DFT results

formula & space group & system & theory & result & observed \\
\hline
SrSiNb2O8 & C2/m & - & HSE12s & minimum optical phonon frequency ω_min at the Γ point (imaginary modes negative) 69.68 cm^-1 & - \\
gamma-CuTi-type TiAg & - & - & MACE-MPA-0 (machine-learned potential) & minimum optical phonon frequency ω_min at the Γ point (imaginary modes negative) 85.10 cm^-1 & - \\
RbCsGaF5 & Pmmm & - & PET-MAD-S 1.6 (machine-learned potential) & minimum optical phonon frequency ω_min at the Γ point (imaginary modes negative) 60.93 cm^-1 & - \\
NiSi2P3 & Imm2 & +1% uniaxial strain along [100] & PBEsol & minimum optical phonon frequency ω_min at the Γ point (imaginary modes negative) 130.3 cm^-1 & - \\
TeO3 & R-3c & - & r2SCAN+D3(BJ) & minimum optical phonon frequency ω_min at the Γ point (imaginary modes negative) 228.1 cm^-1; mean high-frequency relative permittivity 4.515; zero-frequency electronic refractive index (directional average) 2.125 & - \\
SiO2 & P6322 & +1.6% uniaxial strain along [0001] & non-SCC DFTB (tight binding) & minimum optical phonon frequency ω_min at the Γ point (imaginary modes negative) 34.00 cm^-1 & - \\
TiSe & P63/mmc & +1% uniaxial strain along [0001] & PET-OMAD-S (machine-learned potential) & minimum optical phonon frequency ω_min at the Γ point (imaginary modes negative) 174.8 cm^-1 & - \\
Y2AgGe & Amm2 & - & HSE06 & minimum optical phonon frequency ω_min at the Γ point (imaginary modes negative) 89.23 cm^-1 & - \\
MgMoO4 & C2/c & - & r2SCAN & minimum optical phonon frequency ω_min at the Γ point (imaginary modes negative) -142.9 cm^-1; mean high-frequency relative permittivity 4.208; zero-frequency electronic refractive index (directional average) 2.051 & MgMoO4 (C2/m): refractive index 1.82 (powder, at 589 nm, least principal value, grain immersion in white light) \\
AlTlBi2 & I-42d & - & SevenNet-0 (machine-learned potential) & minimum optical phonon frequency ω_min at the Γ point (imaginary modes negative) 34.39 cm^-1 & - \\
SrMgTaPt2 & I-4m2 & - & HSE12s & minimum optical phonon frequency ω_min at the Γ point (imaginary modes negative) 99.11 cm^-1 & - \\
CdCu2I4 & I-42m & - & PBEsol & minimum optical phonon frequency ω_min at the Γ point (imaginary modes negative) 44.96 cm^-1 & - \\
Ga2Al2N3As & P3m1 & at 5 GPa & PBEsol & minimum optical phonon frequency ω_min at the Γ point (imaginary modes negative) 35.05 cm^-1 & - \\
FrScSe2 & P63/mmc & - & PBEsol & minimum optical phonon frequency ω_min at the Γ point (imaginary modes negative) 36.46 cm^-1; mean high-frequency relative permittivity 7.224; zero-frequency electronic refractive index (directional average) 2.688; birefringence (ne − no) -0.209 & - \\
Zn2Ga2O5 & R3m & - & PBEsol & minimum optical phonon frequency ω_min at the Γ point (imaginary modes negative) 63.66 cm^-1 & - \\
Ga3AlSb3N & Pmm2 & - & PET-OMat-S (machine-learned potential) & minimum optical phonon frequency ω_min at the Γ point (imaginary modes negative) 46.91 cm^-1 & - \\
CuAu-ordered CuAlSe2 & P-4m2 & +1.6% uniaxial strain along [110], other dimensions held & LDA & minimum optical phonon frequency ω_min at the Γ point (imaginary modes negative) 47.04 cm^-1 & - \\
ZrAlZn & I4mm & - & N12 & minimum optical phonon frequency ω_min at the Γ point (imaginary modes negative) 139.4 cm^-1 & - \\
CaRu2GeAs & I4mm & -0.5% biaxial strain in the (100) plane & PET-OMat-S (machine-learned potential) & minimum optical phonon frequency ω_min at the Γ point (imaginary modes negative) 133.5 cm^-1 & - \\
Mg2ZnNi & P4/mmm & - & PBEsol & minimum optical phonon frequency ω_min at the Γ point (imaginary modes negative) 40.22 cm^-1 & - \\
Y2Te3 & Fddd & - & MACE-MPA-0 (machine-learned potential) & minimum optical phonon frequency ω_min at the Γ point (imaginary modes negative) 35.58 cm^-1 & - \\
K2PbI4 & C2/m & on the lattice of Rb2PbI4 & HSE06 & minimum optical phonon frequency ω_min at the Γ point (imaginary modes negative) 28.83 cm^-1 & - \\
Mg2LaZn2 & I4/mmm & -3% biaxial strain in the (110) plane, other dimensions held & PBEsol & minimum optical phonon frequency ω_min at the Γ point (imaginary modes negative) 100.8 cm^-1 & - \\
MgSnF6 & Fm-3m & - & PET-MAD-S 1.6+D3(BJ) (machine-learned potential) & minimum optical phonon frequency ω_min at the Γ point (imaginary modes negative) -62.48 cm^-1 & - \\
Sr2YAuO6 & Fm-3m & on the lattice of Ba2YAuO6 & PBEsol & minimum optical phonon frequency ω_min at the Γ point (imaginary modes negative) -151.6 cm^-1; mean high-frequency relative permittivity 5.377; zero-frequency electronic refractive index (directional average) 2.319; birefringence (ne − no) 0.000 & - \\
Ba5Al6 & P-6m2 & - & PBEsol & minimum optical phonon frequency ω_min at the Γ point (imaginary modes negative) 47.75 cm^-1 & - \\
ordered ZnGePSb0.5As0.5 & P1 & - & HSE06 & minimum optical phonon frequency ω_min at the Γ point (imaginary modes negative) 76.01 cm^-1 & - \\
ordered ZnS0.8Te0.2 & R3m & at 4.5 GPa & Stillinger-Weber (force field) & minimum optical phonon frequency ω_min at the Γ point (imaginary modes negative) 51.85 cm^-1 & - \\
Sr2Mn2OS2F2 & I4/mmm & - & HISS & minimum optical phonon frequency ω_min at the Γ point (imaginary modes negative) 59.74 cm^-1 & - \\
AuAg4 & I4/m & - & HSE06 & minimum optical phonon frequency ω_min at the Γ point (imaginary modes negative) 83.83 cm^-1 & - \\
TiAu2 & I4/mmm & +0.8% uniaxial strain along [100] & MACE-MPA-0 (machine-learned potential) & minimum optical phonon frequency ω_min at the Γ point (imaginary modes negative) 112.4 cm^-1 & - \\
ZnAlSbTe & R3m & +2% uniaxial strain along [1-100] & PBEsol & minimum optical phonon frequency ω_min at the Γ point (imaginary modes negative) 43.34 cm^-1 & - \\